First-principles data

When p-type conduction in Sc3OsC4 [No. 12] is calculated with HSE06 + SOC, the Seebeck coefficient at 600 K (doping 1e+18 per cm³) is 24 μV/K, the Seebeck coefficient at 600 K (doping 1e+19 per cm³) is 24 μV/K, the Seebeck coefficient at 600 K (doping 1e+20 per cm³) is 25 μV/K and the Seebeck coefficient at 600 K (doping 1e+21 per cm³) is 26 μV/K. We ran GGA-PBEsol on h-HoMnO3 and found that its lattice constant a is 6.026 Å and its lattice constant c is 11.381 Å. Experimentally, HoMnO3 (P63cm) has a = 6.136, c = 11.42 Å (hexagonal). We ran r²SCAN on La2NiPd4Sb3 [No. 115] and found that its formation energy is -0.84 eV per atom. When Mg3Hg3Se5Te [No. 156] is calculated with DFT-LDA, the formation energy is -0.68 eV per atom. When Ca2MgAg5 [I4/mmm] is calculated with r²SCAN, the interband ε2 (0.5 eV) is 74, the interband ε2 (0.75 eV) is 45, the interband ε2 (1 eV) is 25, the interband ε2 (1.25 eV) is 17, the interband ε2 (1.5 eV) is 13 and the interband ε2 (2 eV) is 9.2. We ran r2SCAN+rVV10 on Rb2NaNp3S8 [Pc] and found that its effective density of valence states at 300 K is 2.7e+20 per cm³, its distance to the next valence band of its spin is 0.00 eV and its distance to the valence top of the other spin is 0.76 eV. We ran r2SCAN+D4 on 1T-HfTe2 [No. 164] and found that its formation energy is -0.99 eV per atom. We ran r²SCAN on AuRh2Te4 [No. 12] and found that its states at the Fermi level is 0.36 per eV per atom. When melt-quenched amorphous (Hf0.1Te0.9)O2 is calculated with r2SCAN+rVV10 (remark: a learned potential made the glass; this method failed its lab check; its conductivities tend to be low), the Allen-Feldman thermal conductivity (600 K) is 0.562 W/(m K). We ran r²SCAN on Sm2SiO4Te [Pbcm] (remark: 4f levels left out) and found that its gap slope with pressure is 8.3 meV/GPa, its calculated gap slope with log volume is -0.98 eV, its calculated least direct gap slope with log volume is -0.98 eV and its hydrostatic bulk modulus is 119 GPa. We ran rVV10 on F [No. 166] (pressure: 2 GPa) (remark: without LO-TO splitting) and found that its highest zone-center phonon frequency is 895 cm⁻¹. We ran r2SCAN+rVV10 on C10H9BrCuNS [P-1] and found that its gap slope with pressure is -28.2 meV/GPa, its calculated gap slope with log volume is 0.31 eV, its calculated least direct gap slope with log volume is 0.26 eV and its hydrostatic bulk modulus is 11.1 GPa. When NpO(PO4) [No. 62] is calculated with r²SCAN, the net magnetic moment is 0.00 μB per atom. When Bi2Te3 [R3m] is calculated with r2SCAN+rVV10, the formation energy is -0.26 eV per atom. Experiment gives Bi2Te3 (R-3m) a formation enthalpy of -79.1 kJ/mol (at 298 K, by electromotive force measurements). We ran r2SCAN with HSE06 band edges on Zr2Si deposited on Si(110), with segregated Sn (remark: this method failed its lab check) and found that its electron barrier is 0.33 eV and its hole barrier is 0.79 eV. When Hf2CrNi9 [No. 123] is calculated with r²SCAN, the sizes of spin moments (with spin-orbit coupling, Cr) is 2.61 μB and the net spin moment (with spin-orbit coupling) is 2.37 μB per formula unit. When CdMg7O8 [No. 156] is calculated with GGA-PBEsol, the lowest optical phonon at the zone centre (negative if imaginary) is 97.23 cm⁻¹, the mean electronic relative permittivity is 3.341, the long-wavelength refractive index (mean over directions) is 1.828 and the birefringence (extraordinary less ordinary index) is 0.033. When CsKAg2O4 [No. 5] is calculated with GGA-PBEsol, the lowest optical phonon at the zone centre (negative if imaginary) is 57.51 cm⁻¹, the mean electronic relative permittivity is 3.826 and the long-wavelength refractive index (mean over directions) is 1.956. We ran r2SCAN+rVV10 on Cs3Sm3PuS8 [R-3m] and found that its formation energy is -2.08 eV per atom. We ran r²SCAN on tetragonal BaWO4 (initial structure: I41/a) and found that its calculated band gap is 5.14 eV. We ran HSE06 + SOC on holes in Mg3PN [P4/mbm] and found that its Seebeck coefficient at 600 K (doping 1e+18 per cm³) is 580 μV/K, its Seebeck coefficient at 600 K (doping 1e+19 per cm³) is 383 μV/K, its Seebeck coefficient at 600 K (doping 1e+20 per cm³) is 197 μV/K and its Seebeck coefficient at 600 K (doping 1e+21 per cm³) is 79 μV/K. We ran r²SCAN on ZnMn2Se4 [No. 227] and found that its formation energy is -0.77 eV per atom. We ran r²SCAN on Cs2IrTe3O12 [No. 12] and found that its net magnetic moment is 0.06 μB per atom. When SrCaZn [No. 123] is calculated with r²SCAN, the electrons per atom (filled shells, Zn 3d) is 10 and the band centre from the Fermi level (filled shells, Zn 3d) is -7.11 eV. We ran SevenNet-l3i5 (machine-learned potential) on Mn6N [No. 162] and found that its formation energy is -0.10 eV per atom. When HgAl2S4 [No. 227] is calculated with r²SCAN, the rms displacement along one axis at 0 K (Hg) is 0.039 Å, the rms displacement along one axis at 0 K (Al) is 0.053 Å and the rms displacement along one axis at 0 K (S) is 0.049 Å. We ran r²SCAN on V3W2Si3 [Ibam] and found that its plasma frequency is 2.47 eV, its rms Fermi velocity is 2.18 ×10⁵ m/s, its resistivity times mean free path is 19.2 ×10⁻¹⁶ Ω m², its lowest plasma frequency is 2.27 eV, its highest plasma frequency is 2.57 eV and its resistivity times mean free path along best axis is 17.5 ×10⁻¹⁶ Ω m². We ran r²SCAN on BaPd2In9 [No. 191] and found that its permittivity at 633 nm (ε1) is -20 and its permittivity at 633 nm (ε2) is 24. We ran HISS on CuNi4Zn5 [No. 123] and found that its density of states within about 0.2 eV of the Fermi level is 0.226 states/eV per atom. We ran r²SCAN on ZrSi2N4 [No. 9] and found that its volume is 12.2 Å³ per atom. When a calcium vacancy (V_Ca) in CaTi2O5 [No. 55] (under the most favorable growth conditions for the defect) is calculated with r2SCAN with HSE06 band edges (remark: further charges may be stable), the formation energy with Fermi level at valence band top (charge +1) is 2.41 eV, the formation energy with Fermi level at valence band top (charge 0) is 3.74 eV and the formation energy with Fermi level at valence band top (charge -2) is 6.52 eV. We ran r2SCAN+rVV10 on K4CdCl6 [No. 167] and found that its bulk over shear modulus is 1.80, its longitudinal sound speed is 3.79 km/s, its transverse sound speed is 2.14 km/s, its mean sound speed is 2.38 km/s, its Debye temperature is 234 K and its minimum lattice thermal conductivity is 0.49 W/(m K).